Calculated properties

Calculations on MgPtAu2 (space group P4/mmm, no. 123) with r2SCAN meta-GGA yield a ΔE_hull of 0.0 meV atom⁻¹, a cohesive energy per atom of 4.08 eV/atom, a DOS at EF of 0.17 per eV per atom, a bare Sommerfeld coefficient of 1.60 mJ/(mol K²), a mass per unit volume of 15.56 g/cc and an E_form (SOC) of -0.520 eV/atom.
With PBEsol+DMFT, we obtain for TiNb2Co4Ag (space group C2/m, no. 12) an electronic heat capacity coefficient of 38.280 mJ/(mol K²).
Calculations on HfMn6Ga2Sn4 (space group P6/mmm) with r2SCAN meta-GGA yield a ΔE_hull of 20 meV atom⁻¹, a cohesive energy per atom of 3.57 eV/atom, a DOS at EF of 0.49 per eV per atom, a bare Sommerfeld coefficient of 15.1 mJ/(mol K²), a mass per unit volume of 8.05 g/cc and an E_form (SOC) of -0.151 eV/atom.
With r2SCAN meta-GGA, we obtain for BiRhO3 (space group R3c, no. 161) a constant-volume heat capacity at 50 K of 20.0 J/(mol K), a constant-volume heat capacity at 100 K of 44.0 J/(mol K), a constant-volume heat capacity at 200 K of 81.5 J/(mol K), a constant-volume heat capacity at 298 K of 100.0 J/(mol K), a constant-volume heat capacity at 600 K of 117.5 J/(mol K) and a constant-volume heat capacity at 1000 K of 122.0 J/(mol K).
Calculations on hcp Sn (space group P63/mmc) with r2SCAN meta-GGA yield a ΔE_hull of 239 meV atom⁻¹, a cohesive energy per atom of 3.02 eV/atom, a DOS at EF of 0.49 per eV per atom, a bare Sommerfeld coefficient of 1.14 mJ/(mol K²), a mass per unit volume of 7.30 g/cc and an E_form (SOC) of 0.245 eV/atom. In experiments on Sn (A5, I41/amd), the density is 7.3 g/cm³ (298 K). In experiments on Sn (I41/amd), the cohesive energy is 3.12 eV per atom (sublimation energy). In experiments on Sn (grey tin, Fd-3m), the formation enthalpy is -2.09 kJ/mol (298 K, relative to white tin). In experiments on Sn (white, I41/amd), the Sommerfeld coefficient is 1.75 mJ/(mol K²).
With r2SCAN meta-GGA, we obtain for MnCoPt6 (space group C2/m, no. 12) a ΔE_hull of 60 meV atom⁻¹, a cohesive energy per atom of 5.52 eV/atom, a DOS at EF of 0.88 per eV per atom, a bare Sommerfeld coefficient of 16.64 mJ/(mol K²), a mass per unit volume of 18.02 g/cc and an E_form (SOC) of -0.250 eV/atom.
Calculations on MnAl2O4 (space group Imma, no. 74) with r2SCAN+U yield a 50 K vibrational entropy of 2.1 J/(mol K), a 100 K vibrational entropy of 14.7 J/(mol K), a 200 K vibrational entropy of 55.3 J/(mol K), a 298 K vibrational entropy of 98.0 J/(mol K), a 600 K vibrational entropy of 198.1 J/(mol K) and a 1000 K vibrational entropy of 281.4 J/(mol K). Measurements on MnAl2O4 (cubic, Fd-3m) find a standard entropy of 103.8 J/(mol K) (298 K).
Calculations on LiRuO2 (space group Pnnm, no. 58) with PBEsol+DMFT yield an electronic heat capacity coefficient of 8.128 mJ/(mol K²).
With PBEsol+DMFT, we obtain for TiC (space group Immm, no. 71) (with the lattice vectors of TiB) an electronic heat capacity coefficient of 0.692 mJ/(mol K²). In the lab, unstrained TiC (B1 (NaCl type), Fm-3m) shows a Sommerfeld coefficient of 0.51 mJ/(mol K²).
With r2SCAN+U, we obtain for CeAsO4 (space group P21/c, no. 14) a 50 K vibrational entropy of 10.8 J/(mol K), a 100 K vibrational entropy of 37.2 J/(mol K), a 200 K vibrational entropy of 88.2 J/(mol K), a 298 K vibrational entropy of 129.0 J/(mol K), a 600 K vibrational entropy of 217.2 J/(mol K) and a 1000 K vibrational entropy of 289.2 J/(mol K).
With r2SCAN meta-GGA, we obtain for RuRh6Pt (space group P4/mmm, no. 123) a ΔE_hull of 6 meV atom⁻¹, a cohesive energy per atom of 5.59 eV/atom, a DOS at EF of 1.15 per eV per atom, a bare Sommerfeld coefficient of 21.60 mJ/(mol K²), a mass per unit volume of 13.67 g/cc and an E_form (SOC) of -0.017 eV/atom.
With r2SCAN meta-GGA, we obtain for GaZr4N3 (space group P63/mmc) a constant-volume heat capacity at 50 K of 26.4 J/(mol K), a constant-volume heat capacity at 100 K of 76.8 J/(mol K), a constant-volume heat capacity at 200 K of 136.8 J/(mol K), a constant-volume heat capacity at 298 K of 164.0 J/(mol K), a constant-volume heat capacity at 600 K of 189.6 J/(mol K) and a constant-volume heat capacity at 1000 K of 196.0 J/(mol K).
Calculations on La2Si3O9 (space group P63/m, no. 176) with r2SCAN meta-GGA yield a 50 K vibrational entropy of 21 J/(mol K), a 100 K vibrational entropy of 70 J/(mol K), a 200 K vibrational entropy of 169 J/(mol K), a 298 K vibrational entropy of 253 J/(mol K), a 600 K vibrational entropy of 445 J/(mol K) and a 1000 K vibrational entropy of 609 J/(mol K).
With PBEsol+DMFT, we obtain for Zr2NiBiP (space group P63/mmc, no. 194) an electronic heat capacity coefficient of 11.465 mJ/(mol K²).
Calculations on La3Ir2Zn3 (space group Cmcm) with r2SCAN meta-GGA yield a ΔE_hull of 25 meV atom⁻¹, a cohesive energy per atom of 4.39 eV/atom, a DOS at EF of 0.70 per eV per atom, a bare Sommerfeld coefficient of 13.12 mJ/(mol K²), a mass per unit volume of 9.12 g/cc and an E_form (SOC) of -0.576 eV/atom.
With r2SCAN meta-GGA, we obtain for BaPd2As2 (space group P4/nmm, no. 129) a ΔE_hull of 16 meV atom⁻¹, a cohesive energy per atom of 4.03 eV/atom, a DOS at EF of 0.56 per eV per atom, a bare Sommerfeld coefficient of 6.65 mJ/(mol K²) and a mass per unit volume of 7.85 g/cc. As measured, BaPd2As2 (P4/mmm) has a Sommerfeld coefficient of 4.79 mJ/(mol K²) (from 0.45 to 5 K, from the heat capacity, on a single crystal).
With PBEsol+DMFT, we obtain for ScRhPtSn (space group I-4m2, no. 119) an electronic heat capacity coefficient of 3.076 mJ/(mol K²).
Calculations on Hf3MoN6 (space group Ibca) with PET-MAD, harmonic, at constant volume, on a structure that the potential relaxed and DFT didn't yield a harmonic phonon heat capacity at 298 K calculated with a machine-learned potential of 184 J/(mol K).
With r2SCAN+rVV10, we obtain for Cs2Mg(SCN)4·2H2O (space group C2/c) a 50 K vibrational entropy of 82 J/(mol K), a 100 K vibrational entropy of 197 J/(mol K), a 200 K vibrational entropy of 378 J/(mol K), a 298 K vibrational entropy of 512 J/(mol K), a 600 K vibrational entropy of 788 J/(mol K) and a 1000 K vibrational entropy of 1014 J/(mol K).
Calculations on YSbF8 (space group P21/m) with r2SCAN meta-GGA yield a constant-volume heat capacity at 50 K of 43 J/(mol K), a constant-volume heat capacity at 100 K of 101 J/(mol K), a constant-volume heat capacity at 200 K of 171 J/(mol K), a constant-volume heat capacity at 298 K of 204 J/(mol K), a constant-volume heat capacity at 600 K of 236 J/(mol K) and a constant-volume heat capacity at 1000 K of 244 J/(mol K).
Calculations on CrAsSe4 (space group C2/m, no. 12) with r2SCAN+rVV10 yield a 50 K vibrational entropy of 25.8 J/(mol K), a 100 K vibrational entropy of 77.4 J/(mol K), a 200 K vibrational entropy of 160.8 J/(mol K), a 298 K vibrational entropy of 216.0 J/(mol K), a 600 K vibrational entropy of 318.0 J/(mol K) and a 1000 K vibrational entropy of 393.6 J/(mol K).
Calculations on YSbSe (space group I4/mmm) with r2SCAN+rVV10 yield a ΔE_hull of 16 meV atom⁻¹, a cohesive energy per atom of 4.82 eV/atom, a DOS at EF of 0.08 per eV per atom, a bare Sommerfeld coefficient of 0.54 mJ/(mol K²), a mass per unit volume of 6.37 g/cc and an E_form (SOC) of -1.538 eV/atom.
Calculations on Rb2PdPtO4 (space group Amm2, no. 38) (+2.4% equibiaxial strain in (100)) with PBEsol+DMFT yield an electronic heat capacity coefficient of 31.488 mJ/(mol K²).
Calculations on CrGa2Sb2 (space group Ibam, no. 72) with r2SCAN meta-GGA yield a ΔE_hull of 117 meV atom⁻¹, a cohesive energy per atom of 2.93 eV/atom, a DOS at EF of 0.10 per eV per atom, a bare Sommerfeld coefficient of 1.15 mJ/(mol K²), a mass per unit volume of 6.96 g/cc and an E_form (SOC) of -0.077 eV/atom.
With r2SCAN meta-GGA, we obtain for Y6CoAu2 (space group P21/c, no. 14) a ΔE_hull of 78 meV atom⁻¹, a cohesive energy per atom of 4.45 eV/atom, a DOS at EF of 0.97 per eV per atom, a bare Sommerfeld coefficient of 20.52 mJ/(mol K²), a mass per unit volume of 6.74 g/cc and an E_form (SOC) of -0.443 eV/atom.
Calculations on Ir3RhPt2 (space group P3m1, no. 156) with PBEsol+DMFT (remark: doubtful: the result may have an error that comes from the set-up or the analysis) yield an electronic heat capacity coefficient of 26.574 mJ/(mol K²).
With PBEsol+DMFT, we obtain for Nb4GaS8 (space group F-43m, no. 216) an electronic heat capacity coefficient of 17.47 mJ/(mol K²).
With PBEsol+DMFT, we obtain for La4Ni3PtSn2 (space group Cm, no. 8) an electronic heat capacity coefficient of 18.22 mJ/(mol K²).
Calculations on Sm(HCO2)3 (space group R3m) with r2SCAN meta-GGA yield a 50 K vibrational entropy of 13 J/(mol K), a 100 K vibrational entropy of 53 J/(mol K), a 200 K vibrational entropy of 136 J/(mol K), a 298 K vibrational entropy of 202 J/(mol K), a 600 K vibrational entropy of 343 J/(mol K) and a 1000 K vibrational entropy of 473 J/(mol K).
With r2SCAN meta-GGA, we obtain for Ca2Rh3GaSi4 (space group P-4m2) a ΔE_hull of 108 meV atom⁻¹, a cohesive energy per atom of 4.97 eV/atom, a DOS at EF of 0.51 per eV per atom, a bare Sommerfeld coefficient of 11.9 mJ/(mol K²) and a mass per unit volume of 5.60 g/cc.
With a learned potential, harmonic, on a structure that the potential relaxed and DFT didn't, we obtain for Ag3Al5S9 (space group P21, no. 4) a MLIP ratio of the top to the bottom of the first phonon gap (1 if gapless) of 1.07, a MLIP zero-point energy E_ZPE of 46.4 meV atom⁻¹ and a harmonic lattice entropy at 298 K from ML force field phonons of 488 J/(mol K).
With PBEsol+DMFT, we obtain for VNiAs (space group Pnma, no. 62) (+3% strain along the [100] axis, no transverse cell relaxation) an electronic heat capacity coefficient of 4.296 mJ/(mol K²).